DFT results

## Li₃Mg₂Sn intermetallic (P6₃/mmc, no. 194)
DFT (PBE) results
average volume per atom: 19.8 A^3/atom

## CuZn2InO4 (P-3m1)
r2SCAN meta-GGA results
average volume per atom: 12.7 A^3/atom

## lithium tantalum sulfide LiTaS₃ (Cmcm, no. 63)
HSE06 hybrid DFT results
computed band gap E_g: 0.72 eV

## 1T-palladium ditelluride, +1.6% biaxial strain in the (0001) plane, other dimensions held
SevenNet-0 (machine-learned potential) results
strain energy E_s: 4.129 meV per atom
avg. in-plane stress (+ = tension): 1.558 GPa

## BaMn2Nb2O9 (Cmc21)
PBE+U results
maximum site-projected spin moment: 3.970 μB

## nickel iron germanide Ni₂FeGe (P4/mmm, no. 123)
r2SCAN meta-GGA results
formation enthalpy: -0.14 eV/atom
experimental value: Ni2FeGe (alloy, Pm-3m): formation enthalpy -103.2 kJ/mol (high-temperature direct reaction calorimetry)

## yttrium titanium boride YTi₃B₂ (P6/mmm, no. 191)
DFT (PBEsol) results
remark: the magnetic order is undecided
net magnetic moment μ: 0.08 μ_B/atom

## LiRuIn2 (Fm-3m)
DFT (PBEsol) results
electronic DOS in a window of about ±0.2 eV centered on the Fermi energy: 0.494 states/eV per atom
Fermi velocity averaged over the Fermi surface: 6.454 10⁵ m/s
polycrystalline shear modulus in the Voigt-Reuss-Hill approximation: 46.19 GPa
Young's modulus (Voigt–Reuss–Hill average): 121.5 GPa
elastic constant C11: 137.6 GPa
elastic constant C12: 95.32 GPa